{"formula": "(NH₄)₂Mn(SO₄)F₃", "sg": "P2₁/c", "xc": "r²SCAN+U+rVV10", "cell volume per atom [Å³/atom]": 9.3}
{"formula": "Pb2SnS2Te", "sg": "P-3m1", "xc": "r²SCAN", "cell volume per atom [Å³/atom]": 28.4}
{"formula": "LaMn₃Ti₄O₁₂", "sg": "Im-3", "xc": "r²SCAN", "cell volume per atom [Å³/atom]": 10.8}
{"formula": "Ni₁₋ₓPdₓ (x = 0.746)", "sg": "Fm-3m", "case": "substitutionally disordered alloy", "xc": "r²SCAN", "cell volume per atom [Å³/atom]": 14.1}
{"formula": "L12-ordered Pt₃Cu", "xc": "r²SCAN", "cell volume per atom [Å³/atom]": 14.4}
{"formula": "Ba₃ThF₁₀", "sg": "Cmcm", "xc": "r²SCAN", "cell volume per atom [Å³/atom]": 17.2}
{"formula": "KAlTe₂", "sg": "I4/mcm", "xc": "r²SCAN", "cell volume per atom [Å³/atom]": 32.8}
{"formula": "C₁₂H₁₅FN₂O₄", "sg": "C2", "xc": "r²SCAN+rVV10", "cell volume per atom [Å³/atom]": 8.2}
{"formula": "HfCu4Zn", "sg": "F-43m", "case": "-0.5% uniaxial strain along [110]", "xc": "GGA-PBEsol", "cell volume per atom [Å³/atom]": 13.3}
{"formula": "Tb₁₆B₄Br₂₃", "sg": "C2/m", "xc": "r²SCAN+rVV10", "cell volume per atom [Å³/atom]": 28.1, "experiment": "volume = 28.26 Å³/atom (diffraction)"}
{"formula": "Pb₂MnO₃", "sg": "P-3m1", "xc": "GGA-PBEsol", "cell volume per atom [Å³/atom]": 14.4}
{"formula": "CuHP₂O₆", "sg": "C2/c", "xc": "r²SCAN+rVV10", "cell volume per atom [Å³/atom]": 11.4}